compound & symmetry & case & observed & method & remark & result \\
\hline
RbK₅S₃ & Imm2, no. 44 & - & - & HSE & - & computed minimum direct band gap 3.24 eV \\
TiFe₆Co₃ & Cmmm, no. 65 & - & - & GGA-PBE & - & formation energy from the elements -0.11 eV per atom \\
Cs₂CuCl₄ (caesium tetrachlorocuprate) & Pnma, no. 62 & - & Cs2CuCl4 (I4/mmm): saturation moment per atom 0.1457 μB (along c, 2 K, magnetometry) & r²SCAN & the magnetic order is undecided & largest atomic magnetic moment 0.58 μ_B; spontaneous magnetization 0.00 T; energy of the lowest non-ferromagnetic order relative to the ferromagnetic state -1 meV per magnetic atom \\
ordered Cs₀.₇₅Rb₀.₂₅Si & Cc, no. 9 & - & - & r²SCAN & - & total magnetic moment per atom 0.00 Bohr magnetons per atom \\
NaLaOsH6 & F-43m & - & - & r²SCAN & - & mass per unit volume 6.05 g/cm3; energy relative to the most stable decomposition products -113 meV per atom; cohesive energy 3.61 eV per atom \\
K₁₃Fe₄O₁₇ & P1, no. 1 & - & - & r2SCAN+U & - & mass per unit volume 2.69 g/cm3; energy relative to the most stable decomposition products 38 meV per atom \\
Ca₃Cu₂N₃ & I4/mmm, no. 139 & - & - & PET-OMAD, harmonic, on a structure that the potential relaxed and DFT didn't & - & lowest zone-center optical phonon frequency (MLIP, imaginary shown as negative) 85 1/cm; MLIP highest zone-center phonon frequency without the non-analytical correction 768 1/cm; lowest cell-doubling zone-boundary phonon frequency (MLIP, imaginary modes shown as negative) 44 1/cm; largest imaginary phonon frequency from a machine-learning potential (given as negative, 0 if none) 0 1/cm; maximum phonon frequency (machine-learning potential) 770 1/cm; first moment of the normalised phonon DOS from a machine-learned potential 280 1/cm \\
BaAl₂Si₂ & I4/mmm, no. 139 & - & - & r²SCAN & - & plasma energy ħω_p (r2SCAN) 2.93 eV; line resistivity at 8 nm linewidth and 300 K (square cross-section, r2SCAN) 69.1 μΩ·cm; phonon contribution to the resistivity at 77 K (Ziman formula, r2SCAN meta-GGA) 5.08 μΩ·cm; temperature coefficient of resistivity (TCR) due to electron-phonon scattering at room temperature 0.38 % per K; τ_Drude (300 K, r2SCAN) 16.6 fs; resistivity anisotropy ρ_max/ρ_min (r2SCAN) 1.25 \\
Ti2GaH & I4/mcm & - & - & r2SCAN+rVV10 & - & V_zz(Ga) 6.65 10²¹ V/m²; asymmetry parameter of the electric field gradient at the gallium site 0.00; ⁶⁹Ga NQR frequency 13.74 MHz; C_Q(⁶⁹Ga) 27.48 MHz \\
hcp elemental ruthenium & P6₃/mmc, no. 194 & at 1.5 GPa & Ru (P63/mmc) at ambient pressure: volume 13.55 Å³/atom (diffraction) & PET-OMAD-S (machine-learned potential) & - & cell volume per atom 13.2 Å3/atom \\
CuHgSeBr & Pmma, no. 51 & - & - & r2SCAN+D4 & - & minimum splitting between the top two valence bands near the VBM 0.00 eV; hole effective mass in the lightest direction 0.92 mₑ; highest hole effective mass in any crystal direction 28.52 mₑ; vertical energy spacing from the valence band edge to the next band below 0.15 eV; hole mass anisotropy ratio m*_max/m*_min in the layer plane 3.7; lightest in-plane hole effective mass 0.92 mₑ \\
La₃Co₄Ge₂Si₂ & Immm, no. 71 & - & - & r²SCAN & - & largest atomic magnetic moment 1.46 μ_B; spontaneous magnetization 0.03 T; absolute spin polarisation at the Fermi level 12 % \\